* CsNaCuS3 (space group C2): r²SCAN ρ 2.91 g/cm³, cohesion energy 3.18 eV atom⁻¹
* Bi3SbTe6 (space group Pm), nanosheet, number of layers: 2: MACE-MPA-0+D3(BJ) (machine-learned potential) cleaving energy 0.49 J m⁻²
* NaCuMn3Se4 (space group Cmme): r²SCAN ρ 4.23 g/cm³, cohesion energy 3.59 eV atom⁻¹
* BaSrS2 (space group R-3m), temperature: 300, carriers: electrons, doping: 19: r2SCAN's bands with HSE06's correction to the gap (with spin-orbit coupling) calculated band gap in the presence of spin-orbit coupling 3.18 eV
* La2NiCoO6 (space group R-3): r2SCAN+U magnetic moment 0.30 μ_B/atom
* Pt5Ga2Si (space group Pbam): PBE ρ 15.56 g/cm³, ΔE vs. competing phases 75 meV per atom, cohesion energy 5.25 eV atom⁻¹, Fermi-level density of states 0.38 per eV per atom
* LiRhAl2 (space group Fm-3m): PET-OMAD-S (machine-learned potential) atomic volume 13.3 Å³/atom; vs observed: volume 13.35 Å³/atom (diffraction)
* B1 LaSb, -1% (001) biaxial strain: PBE+D3 ρλ figure of merit for c-axis transport 93.79 10⁻¹⁶ Ω m²
* Na4BaSb2 (space group R-3m): HSE06 calculated lowest direct bandgap 1.39 eV
* SrSnS2 (space group Pm): vdW-DF3-opt2 magnetic moment 0.00 μ_B/atom
* IrGa2 (space group Cmcm): r²SCAN ΔHf -0.50 eV atom⁻¹
* Na2MgCdP2 (space group Ibam): r2SCAN+rVV10 with independent particles and r2SCAN+rVV10's gap ion-clamped dielectric constant within the independent-particle approximation (IPA) 7.91, polarization-dependent absorption edge shift 0.36 eV
* PtMg (space group P2_13): PBEsol ρ 11.47 g/cm³, average nearest-neighbor distance ⟨dNN⟩ 2.635 angstrom, lattice constant a 5.028 angstrom, avg. NN distance at the Mg site (7 neighbors) 2.693 angstrom; vs observed: a = 4.863 Å (FeSi type (B20))
* Zn4P5I (space group I-4): r²SCAN ρ 4.33 g/cm³, ΔE vs. competing phases 51 meV per atom, cohesion energy 2.74 eV atom⁻¹
* t-BaSnF4: a symmetry test for polarity (on r2SCAN+rVV10's structure) intrinsic coercive electric field Ec 0.0 MV/cm
* RhPd3Pt2Si3 (space group Amm2): PBE modulus of rigidity 47.7 GPa, elastic modulus (E) 132 GPa